{"formula": "CsTaSeF4", "sg": "P4, no. 75", "xc": "r2SCAN+rVV10", "atomic volume [Å³/atom]": 21.9}
{"formula": "Ba2MnRhO6", "sg": "Fm-3m, no. 225", "xc": "r2SCAN+U", "atomic volume [Å³/atom]": 12.8}
{"formula": "CaMg5P4", "sg": "P-3m1, no. 164", "xc": "HSE06", "atomic volume [Å³/atom]": 20.4}
{"formula": "CsV3Sn3Sb2", "sg": "P3m1", "xc": "r2SCAN", "atomic volume [Å³/atom]": 28.1}
{"formula": "HgMo6Se2S6", "sg": "R-3", "xc": "r2SCAN", "atomic volume [Å³/atom]": 19.3}
{"formula": "AlP", "sg": "I-4m2, no. 119", "xc": "PET-OMAD-S (machine-learned potential)", "atomic volume [Å³/atom]": 20.5}
{"formula": "rock-salt TiN", "sg": "Fm-3m", "xc": "PBEsol", "atomic volume [Å³/atom]": 9.3, "experimental value": "volume 9.49 Å³/atom (diffraction)"}
{"formula": "AuCu3-type YSn3", "xc": "PET-OMAD-S (machine-learned potential)", "atomic volume [Å³/atom]": 25.1}
{"formula": "fluorite-type CoSi2", "sg": "Fm-3m", "xc": "r2SCAN", "atomic volume [Å³/atom]": 12.5, "experimental value": "volume 12.87 Å³/atom (diffraction)"}
{"formula": "MoVC", "sg": "P3m1, no. 156", "xc": "PET-OMat-S (machine-learned potential)", "atomic volume [Å³/atom]": 11.8}
{"formula": "TiSnO4", "sg": "Cmm2, no. 35", "xc": "r2SCAN", "atomic volume [Å³/atom]": 11.3}
{"formula": "HfTiB2", "sg": "P4/mmm, no. 123", "xc": "PBEsol", "atomic volume [Å³/atom]": 12.6}
{"formula": "Na2CuP", "sg": "Cmcm", "xc": "optB86b-vdW", "atomic volume [Å³/atom]": 19.4, "experimental value": "volume 20.05 Å³/atom (diffraction)"}
{"formula": "half-Heusler YPtSb", "case": "at 1.5 GPa", "xc": "rSCAN", "atomic volume [Å³/atom]": 23.5, "experimental value": "YPtSb (F-43m) at ambient pressure: volume 23.05 Å³/atom (diffraction)"}
{"formula": "TbHo2BiO3", "sg": "C2/m, no. 12", "xc": "r2SCAN", "atomic volume [Å³/atom]": 18.6}
{"formula": "ZrTaIr2", "sg": "P4/mmm, no. 123", "xc": "PBE", "atomic volume [Å³/atom]": 17.0}